formula & space group & case & functional & remark & result & experiment \\
\hline
Au$_{2}$NaK$_{3}$As$_{2}$ & No. 11 & - & HSE06 & - & theoretical band gap 1.38 eV & - \\
smithsonite (zinc(II) carbonate) & No. 167 & - & PBEsol & - & lowest optical phonon frequency at Γ (imaginary shown as negative) 150.5 cm⁻¹; average lattice thermal conductivity at 300 K 5.192 W/m-K; κ$_{lat}$ ⊥ c at 300 K 5.133 W/m-K; lattice thermal conductivity parallel to c (300 K) 5.309 W/m-K; isotopically pure lattice thermal conductivity κ$_{pure}$ at 300 K, averaged over x, y and z 5.266 W/m-K & thermal conductivity 3.47 W/(m K) (polycrystal, 308 K, Birch-type apparatus on machined disks), thermal conductivity 3.31 W/(m K) (polycrystal, 99% dense, 308 K, measured on a machined disk), thermal conductivity 3.43 W/(m K) (polycrystal, 97% dense, 308 K, steady state) \\
Ru$_{3}$YB$_{2}$ & No. 191 & - & r2SCAN & - & crystal density 8.76 g cm⁻³; cohesive energy 6.40 eV/atom; DOS(E$_{F}$) 0.60 per eV per atom & - \\
Br2·H2O & Cmcm & - & r2SCAN+rVV10 & - & net magnetization 0.00 μ_B/atom & - \\
RbLuBr4 & Cmc21 & - & PBE & - & E$_{f}$ -1.81 eV/atom & - \\
TiGeN$_{2}$O & No. 8 & C$_\text{N}$ defect (4-fold site), 8.33% C & vdW-DF-C09 & - & M$_{tot}$ per cell 1 μB; maximum site-projected spin moment 0.528 μB & - \\
Hf$_{2}$BI & No. 194 & - & r2SCAN & - & modulus of rigidity (G) 65.9 GPa; E-modulus 159 GPa & - \\
PtBiSe & No. 198 & - & r2SCAN & - & width of the photon-energy interval showing hyperbolic behaviour 0.00 eV; chroma C* 2; lightness in CIE L*a*b* colour space 76; CIE a* -1; b* 2; minimum plasma energy over polarizations 3.42 eV & - \\
RbAg3Br4 & Pm-3m & - & PBE & doubtful: the cell and its end members may not have kept one structure & alloy formation enthalpy from the Fm$\bar{3}$m parent compounds RbBr and AgBr 126.1 meV atom⁻¹ & - \\
PdMnLiF$_{6}$ & No. 102 & - & r2SCAN & - & E$_{f}$ -2.43 eV/atom & - \\
SrCaCu4S4 & P21/m & - & HSE06 & - & theoretical minimum direct energy gap 2.01 eV & - \\
AlGa$_{4}$InP$_{6}$ & No. 146 & +1% biaxial strain in the (0001) plane & r2SCAN+D3(BJ) & - & lowest optical phonon frequency at Γ (imaginary shown as negative) 74.54 cm⁻¹; average ε$_{∞}$ 8.986; static refractive index n(0) averaged over directions 2.998 & - \\
SnTiSe$_{4}$ & No. 12 & ultrathin sheet, 2 layers & PBE+D3(BJ) & - & cleavage energy E$_{cl}$ 0.42 J m⁻² & - \\
MoV$_{2}$TiC$_{4}$ & No. 156 & - & r2SCAN & - & modulus of rigidity (G) 200 GPa; E-modulus 495 GPa & - \\
Au (gold) & No. 225 & +3% biaxial strain in the (110) plane, other dimensions held & r2SCAN & - & electron-phonon coupling constant λ 0.328; electronic mean free path ℓ at 300 K 18.87 nm & unstrained Au (Fm-3m): electron–phonon coupling constant 0.13 (femtosecond pump-probe reflectivity) \\
AlBN$_{2}$ & No. 160 & -0.5% uniaxial strain along [0001] & PBE0@PBE & - & theoretical E$_{g}$^dir 6.047 eV & - \\